Calculated properties

Within r2SCAN, intermetallic ThIr$_{2}$Zn$_{2}$ (P4/mmm, No. 123) is found to have an avg. Im ε$_{inter}$ for λ from 800 to 2500 nm of 27.

Within r2SCAN, Y$_{3}$BS$_{6}$ (Cmc2$_{1}$, No. 36) is found to have an energy above hull (E$_{hull}$) of 49 meV per atom, a cohesive energy of 5.51 eV per atom and a density of 3.62 g/cc.

Within r2SCAN, ScGeTaO$_{6}$ (P4$_{2}$nm, No. 102) is found to have an effective e$_{33}$ along the optimum direction of 0.85 C m⁻², a maximum longitudinal piezoelectric coefficient d$_{33}$* of 3.0 pC/N, a largest piezoelectric shear constant d of 6.5 pC/N, a magnitude of the hydrostatic piezoelectric coefficient d$_{h}$ of 2.6 pC/N, a maximum g$_{33}$ over all directions of 14.0 mV m/N and a maximum k_t² of 0.9 %.

Within r2SCAN, the lanthanum copper tin sulfide LaCuSnS$_{3}$ (Pnma, No. 62) is found to have an electron effective mass m$_{n}$* (density of states) of 0.96 m₀, a 300 K effective density of conduction-band states N$_{C}$ of 2.4e+19 cm^-3, an energy of the next conduction band above the lowest one of 0.00 eV, a hole mass of 0.38 m₀, a DOS effective mass m*$_{DOS}$ (holes) of 0.57 m₀ and a valence band effective density of states N$_{v}$ at 300 K of 1.1e+19 cm^-3.

intermetallic Zr$_{5}$Co$_{4}$Ru (P4/mmm, No. 123) was studied in r2SCAN, where its average Zr Bader charge equals 1.39 e, its average Co Bader charge equals -1.33 e and its average Ru Bader charge equals -1.63 e.

Within r²SCAN+rVV10 with HSE06 band edges, LaCu$_{2}$(10$\bar{1}$1) (P6/mmm) on top of CsF(100) (Fm$\bar{3}$m) (remark: this method failed a lab check: a barrier's change between two metals on one substrate) is found to have a barrier height Φ$_{Bn}$ of 1.28 eV and a barrier height Φ$_{Bp}$ of 6.06 eV.

Al on Ge's site next to Al on Ge's site in rutile GeO2 (P42/mnm) was studied in HSE06, where its binding energy E$_{b}$ for Al$_\text{Ge}^{×}$ + Al$_\text{Ge}^{×}$ -> (Al$_\text{Ge}$–Al$_\text{Ge}$)$^{×}$ (positive if bound) equals 0.26 eV, its binding energy E$_{b}$ for Al$_\text{Ge}$′ + Al$_\text{Ge}^{×}$ -> (Al$_\text{Ge}$–Al$_\text{Ge}$)′ (positive if bound) equals 0.25 eV and its binding energy E$_{b}$ for Al$_\text{Ge}$′ + Al$_\text{Ge}$′ -> (Al$_\text{Ge}$–Al$_\text{Ge}$)′′ (positive if bound) equals -0.37 eV.

the silver vanadium fluoride AgVF$_{6}$ (P4$_{2}$/mcm, No. 132) was studied in r2SCAN, where its effective mass of electrons in the (001) plane equals 32 m₀ and its effective electron mass in the c direction equals 16 m₀.

Holes in rubidium platinum carbide Rb$_{2}$PtC$_{2}$ (P$\bar{3}$m1, No. 164) was studied in HSE06 + spin-orbit coupling, where its peak relaxation-time-normalized power factor at 300 K equals 66 ×10¹⁰ W/(m K² s), its peak relaxation-time-normalized power factor at 600 K equals 92 ×10¹⁰ W/(m K² s) and its peak relaxation-time-normalized power factor at 900 K equals 110 ×10¹⁰ W/(m K² s).

ilmenite-type zinc metagermanate was studied in a hybrid's calculation of manganese's light (HSE06 ΔSCF on r²SCAN+U's structure, scaled to measurement), where its Mn²⁺ photoluminescence (PL) energy equals 1.919 eV.

Within r2SCAN, intermetallic La$_{5}$CoIn$_{2}$ (Pbam, No. 55) is found to have a maximum local magnetic moment of 0.44 μB, a μ$_{0M}$ of 0.00 T, an abs(P(E$_{F}$)) of 0.00 % and an energy of the lowest non-ferromagnetic order relative to the ferromagnetic state of -5 meV per magnetic atom.

Within PBEsol, the barium tin oxide Ba$_{2}$Sn$_{3}$O$_{8}$ (C2/m, No. 12) ((001) in-plane biaxial strain of +0.75%) is found to have a minimum optical phonon frequency ω$_{min}$ at the Γ point (imaginary modes negative) of 93.59 1/cm.